Computed values

Within r2SCAN+U, BiFe$_{12}$O$_{19}$ (Cmcm, no. 63) is found to have a formation enthalpy of -1.6 eV atom⁻¹.
Within PET-OMAD-S (machine-learned potential), Cu$_3$In$_2$GaTe$_6$ (Cm, no. 8) is found to have a transverse sound velocity v$_t$ of the polycrystalline aggregate of 1.731 km s⁻¹ and an elastic-constant Debye temperature T$_D$ of 188.8 K.
Within r2SCAN+U, ZnMn$_2$O$_6$ (P$\bar{3}$1m, no. 162) is found to have a density of 5.13 g/cc.
SrZn$_2$PtGe (I4mm, no. 107) was studied in GGA-PBEsol, where its formation enthalpy equals -0.6 eV atom⁻¹.
Within r²SCAN, $\mathrm{C_{i}}$ diffusion in rocksalt MgO (q = 0, unpaired electrons: 2) (remark: this method missed its lab check) is found to have an E$_m$ (3D) of 2.91 eV.
Within r2SCAN+U+rVV10 shifted to the HSE06 gap, Rb$_2$MgMnBr$_6$ (R$\bar{3}$m, no. 166) is found to have a long-wavelength index of refraction of 1.80, an optical dielectric constant of 3.25, an index of refraction at 589 nm of 1.84, a long-wavelength birefringence of 0.006, a birefringence (λ = 589 nm) of 0.006 and an Abbe number of 32.
Within r²SCAN, Sc$_4$NiGa (P2$_1$/m, no. 11) is found to have an interband part of Im ε(ω) at a photon energy of 0.5 eV of 52, an interband part of Im ε(ω) at a photon energy of 0.75 eV of 40, an interband part of Im ε(ω) at a photon energy of 1 eV of 36, an interband part of Im ε(ω) at a photon energy of 1.25 eV of 29, an interband part of Im ε(ω) at a photon energy of 1.5 eV of 24 and an interband part of Im ε(ω) at a photon energy of 2 eV of 17.
In3TeSe3 (R-3) was studied in r2SCAN+rVV10, where its calculated band gap with SOC equals 0.00 eV.
Within r²SCAN, HfRuRhZn (Pmmm) is found to have a g(E$_F$) of 0.45 per eV per atom.
HfFeRuGe (F$\bar{4}$3m, no. 216) was studied in HSE, where its calculated E$_g$ equals 1.3 eV.
Within GGA-PBEsol, Cu$_2$AgAl$_3$ (P4/mmm, no. 123) is found to have a lowest zone-center optical phonon frequency (negative if imaginary) of 52.46 cm^-1.
NiAl$_2$Si (Pnma, no. 62) was studied in r²SCAN, where its average Bader charge of Ni equals -2.62 e, its average Bader charge of Al equals 1.82 e and its average Bader charge of Si equals -1.01 e.
Within SevenNet-l3i5 (machine-learned potential), InAlSe2 (C2/c) (remark: doubtful: it relaxed to a cell whose proportions differ from the given one's by over 8%) is found to have a formation enthalpy of -0.7 eV atom⁻¹.
Li$_3$InBr$_6$ (C2/c, no. 15) was studied in r2SCAN+rVV10 shifted to the HSE06 gap, where its refractive index (589 nm, 5° from c) equals 1.95, its refractive index at 589 nm for light polarized almost perpendicular to the bc plane equals 1.96 and its b-axis refractive index at 589 nm equals 1.97.
Within TM, RuIr$_3$ (Pmmm, no. 47) is found to have a formation enthalpy of 0.0 eV atom⁻¹.
rhombohedral PrNiO$_3$ was studied in r2SCAN+U, where its λ at the reflectance dip equals 480 nm and its R at the reflectance dip equals 11 %.
Within HISS, ZrSeTe (P-3m1) is found to have a N(E) within ~0.2 eV of E$_F$ of 0.157 states/eV per atom.
Within r²SCAN, Cs2NpF6 (P-3m1) is found to have a magnitude of the Np spin magnetic moment with spin-orbit coupling of 2.44 μ_B.
Within r2SCAN with HSE06 band edges, crystalline Ti$_3$NbN$_4$ in contact with a-Al$_2$O$_3$, interfacial oxygen 7 nm⁻² (remark: a learned potential made the glass; doubtful) is found to have a p-type barrier height of 2.379 eV.
Within r2SCAN+rVV10 shifted to the HSE06 gap, C$_{34}$H$_{28}$N$_4$ (C2/m, no. 12) is found to have a b-axis refractive index at 589 nm of 1.57, a refractive index (589 nm, 5° from c) of 1.98 and a refractive index at 589 nm for light polarized almost perpendicular to the bc plane of 2.37.
The $\mathrm{Lu_{Y}}$ defect (next to 2 As and 4 Se) in Y$_4$AsSe$_3$ (Pm$\bar{3}$m, no. 221) (1 in 16) was studied in OFR2, where its N(E) within ~0.4 eV of E$_F$ equals 0.436 states/eV per atom.
Au$_2$HfAl (P6$_3$/mmc, no. 194) was studied in r²SCAN, where its plasma energy equals 3.76 eV, its r.m.s. Fermi speed equals 4.77 ×10⁵ m/s, its resistivity–mean free path product (ρλ) equals 17.4 ×10⁻¹⁶ Ω m², its minimum plasma frequency equals 3.43 eV, its highest plasma frequency ω$_p$ in any direction equals 3.92 eV and its resistivity × MFP along the best axis equals 16.9 ×10⁻¹⁶ Ω m².
In experiments on Cu2ZnGeSe4 (I-4), the band gap is 1.38 eV (powder, diffuse reflectance). kesterite Cu$_2$ZnGeSe$_4$ (on the r2SCAN structure) was studied in DD-r2SCANH with spin-orbit coupling, where its calculated E$_g$ (direct) equals 0.77 eV.
Rb2Ca2SbBi (P4mm) was studied in HSE, where its calculated E$_g$ equals 1.7 eV.
Within r2SCAN+rVV10, Nb2NiTe6 (C2/m) is found to have a σ$_{abs}$/V for a small spherical nanoparticle in water at λ = 400–700 nm of 12 μm²/μm³ and a σ$_{abs}$/V for a small spherical nanoparticle in water at λ = 700–1350 nm of 4.3 μm²/μm³.
SrAu2Si2 (I4/mmm) was studied in r²SCAN, where its compression modulus equals 96 GPa.
AlTa$_3$S$_6$ (P6$_3$/mcm, no. 193) was studied in r²SCAN, where its average Bader charge of Al equals 2.37 e, its average Bader charge of Ta equals 1.59 e and its average Bader charge of S equals -1.19 e.
Within GGA-PBEsol, the (11$\bar{2}$0) facet of NaGdSe$_2$ (R$\bar{3}$m, no. 166) (6.2 Å film) is found to have a surface IP of 4.3 eV.
The (10-10) surface of Ca6Pd2Ge (P-62m) (6.7 Å film) was studied in r2SCAN+SOC, where its N(E) within ~0.2 eV of E$_F$ equals 0.869 states/eV per atom.
Sr2YOsO6 (P21/c) was studied in r²SCAN, where its m$_e$* (DOS) equals 1.9 m_e, its N$_c$ at room temperature equals 6.5e+19 cm^-3, its spacing of the two lowest conduction bands in the spin channel of the CBM equals 0.41 eV, its effective hole mass equals 2.9 m_e, its hole DOS effective mass equals 4.2 m_e and its VB effective density of states at room temperature equals 2.2e+20 cm^-3.
The (21$\bar{3}$0) facet of BaSn$_3$O$_4$ (P$\bar{6}$2c, no. 190) (top layer Sn (out of Sn$_2$O$_2$), then Sn and BaO, from the bulk band edges) was studied in r²SCAN, where its surface EA equals 2.2 eV.
NbNi$_2$TeSe (Pnma, no. 62) was studied in r2SCAN+rVV10, where its electric field gradient V$_{zz}$ at Nb equals -3.10 ×10²¹ V/m², its EFG asymmetry (Nb) equals 0.17, its magnitude of e²qQ/h at the Nb site equals 24.0 MHz, its max. NQR freq. (Nb) equals 3.99 MHz, its electric field gradient V$_{zz}$ at Te equals -11.2 ×10²¹ V/m² and its EFG asymmetry (Te) equals 0.15.